| Formula | Symmetry | System | Functional | V/N [Å³/atom] | measured |
|---|---|---|---|---|---|
| In$_2$Cd$_3$O$_6$ | No. 160 | - | DFT-PBEsol | 14.9 | - |
| CuCs$_3$O$_3$ | No. 61 | - | r2SCAN+U | 22.6 | - |
| Mg$_2$Li$_2$SbAs | No. 99 | - | DFT-HSE06 | 22.1 | - |
| AlIrHfMg | No. 216 | - | DFT (LDA) | 15.7 | - |
| Au5In4Sn | I4/m | - | DFT-r2SCAN | 22.9 | - |
| cubic ZrO$_2$ | No. 225 | - | DFT-HSE06 | 10.9 | volume 11.34 Å³/atom (diffraction) |
| NiBSb$_2$ | No. 10 | - | r2SCAN+rVV10 | 18.1 | - |
| InMn$_2$K$_3$Cl$_9$ | No. 164 | - | r2SCAN+U+rVV10 | 26.6 | - |
| CuCsO | No. 63 | - | r2SCAN+rVV10 | 25.2 | volume 25.60 Å³/atom (diffraction) |
| Pt$_6$CoFe | No. 225 | 1/1 SL | EAM (force field) | 13.9 | - |
| CeLi$_2$Na$_2$O$_4$ | No. 12 | - | DFT-r2SCAN | 13.3 | - |
| Co$_2$BaGeP | No. 107 | - | DFT-r2SCAN | 18.6 | - |
| Ti4RhCu | Cmmm | - | DFT-r2SCAN | 15.2 | - |
| Y3PSbAs | P4/mmm | 1 + 1 superlattice | DFT-PBEsol | 24.8 | - |
| Co$_8$Fe | No. 139 | - | PET-OMat-S (machine-learned potential) | 11.0 | - |
| ErCd | Pm-3m | - | DFT-r2SCAN | 25.0 | - |
| monoclinic Tm₂CuB₄O₁₀ | P2₁/c | - | r2SCAN+U | 8.8 | volume 8.90 Å³/atom (diffraction) |
| IrYNaO$_4$ | No. 62 | - | DFT-r2SCAN | 11.9 | - |
| BTe | No. 164 | - | DFT (LDA) | 20.4 | - |
| BiCu$_6$SbSe$_8$ | No. 38 | - | DFT-r2SCAN | 23.2 | - |
| WCs$_2$Br$_4$Cl$_2$ | No. 12 | - | r2SCAN+U+rVV10 | 32.3 | - |
| IrCaO$_3$F | No. 29 | - | DFT-r2SCAN | 12.3 | - |
| Sn$_2$Pb$_3$MgTe$_6$ | No. 12 | at a pressure of 8 GPa | r2SCAN+rVV10 | 28.1 | - |
| Sr2RhPdAl6 | R-3m | - | DFT-r2SCAN | 21.5 | - |
| ScY$_2$Li$_3$Se$_6$ | No. 12 | - | DFT-r2SCAN | 22.4 | - |
| W$_2$ZrTa$_3$C$_3$ | No. 156 | - | DFT-PBEsol | 13.5 | - |
| Li2InBiBr6 | R-3 | - | DFT-PBEsol | 31.9 | - |
| SnCa | No. 139 | - | DFT-r2SCAN | 28.0 | - |
| Pb4GeS4Se | R3m | - | DFT-r2SCAN | 25.9 | - |
| LaMgSi2 | I41/amd | - | DFT-r2SCAN | 21.6 | - |
| B7N3P3As | Imm2 | at 8 GPa | DFT-r2SCAN | 9.0 | - |
| Sr4Cd4SiGe3 | I4mm | - | DFT-r2SCAN | 26.2 | - |